Simulation summary

Ga3O3N (space group Pm); r2SCAN meta-GGA; V/N: 12.8 Å^3/atom
SrMg$_3$I$_8$ (strontium magnesium iodide) (space group R-3m); r2SCAN+rVV10; V/N: 37.3 Å^3/atom
BaAgAu$_2$Si (barium silver gold silicide) (space group P4/mmm); r2SCAN meta-GGA; V/N: 24.4 Å^3/atom
Ti$_3$VWN$_5$ (titanium vanadium tungsten nitride) (space group R3m); HSEsol; V/N: 9.1 Å^3/atom
K$_2$TlInCl$_6$ (potassium thallium indium chloride) (space group R3); r2SCAN+rVV10; V/N: 31.0 Å^3/atom
LiAsSe$_2$ (space group Pm); r2SCAN+rVV10; V/N: 21.5 Å^3/atom [measured: LiAsSe2 (Cc): volume = 21.74 Å³/atom (100 K, diffraction)]
AlTi$_2$Nb$_2$N$_5$ (aluminum titanium niobium nitride) (space group I4/mmm); r2SCAN meta-GGA; V/N: 9.9 Å^3/atom
CaSnTeO$_6$ (space group P312); MACE-MPA-0+D3(BJ) (machine-learned potential); V/N: 13.6 Å^3/atom
La$_6$Co$_2$Ir intermetallic (space group P-31m); r2SCAN+rVV10; V/N: 31.8 Å^3/atom
PdRhIrS4 (space group Imma, No. 74); r2SCAN meta-GGA; V/N: 17.5 Å^3/atom
AgVBr$_6$ (silver vanadium bromide) (space group R-3); r2SCAN+rVV10; V/N: 26.0 Å^3/atom
LaYRhCu (space group Amm2); r2SCAN meta-GGA; V/N: 22.8 Å^3/atom
LaMgBi2 (space group P4/nmm); r2SCAN+rVV10; V/N: 29.8 Å^3/atom
Cu2ZnTiS4 (space group I-42m, No. 121); PET-MAD-S 1.6 (machine-learned potential); V/N: 18.8 Å^3/atom
GeClF (space group Pnma); r2SCAN+rVV10; V/N: 19.1 Å^3/atom
1T-TaTe$_2$ (space group P-3m1); DFT-LDA; V/N: 25.0 Å^3/atom [measured: TaTe2 (C2/m): volume = 26.32 Å³/atom (diffraction)]
Fe$_2$Ga$_3$Al$_5$ intermetallic (space group P2$_1$); r2SCAN meta-GGA; V/N: 16.0 Å^3/atom
ScPtNiGe$_2$ (scandium platinum nickel germanide) (space group I-4m2); SevenNet-0 (machine-learned potential); V/N: 16.6 Å^3/atom
W$_2$TiC$_3$ (tungsten titanium carbide) (space group I4/mmm); vdW-DF2; V/N: 11.0 Å^3/atom
CH$_5$NO$_2$ (space group Pc), at 4 GPa; rVV10; V/N: 7.4 Å^3/atom
RbVOF$_4$ (space group P2$_1$/c); r2SCAN meta-GGA; V/N: 15.6 Å^3/atom
Sc$_4$InGaN$_2$ (scandium indium gallium nitride) (space group P-6m2); optB86b-vdW; V/N: 16.3 Å^3/atom
KYSiSe$_2$S$_2$ (space group P2$_1$); DFT (PBEsol); V/N: 25.7 Å^3/atom
CdZn4S3Te2 (space group R3m), at 1 GPa; DFT (PBEsol); V/N: 23.3 Å^3/atom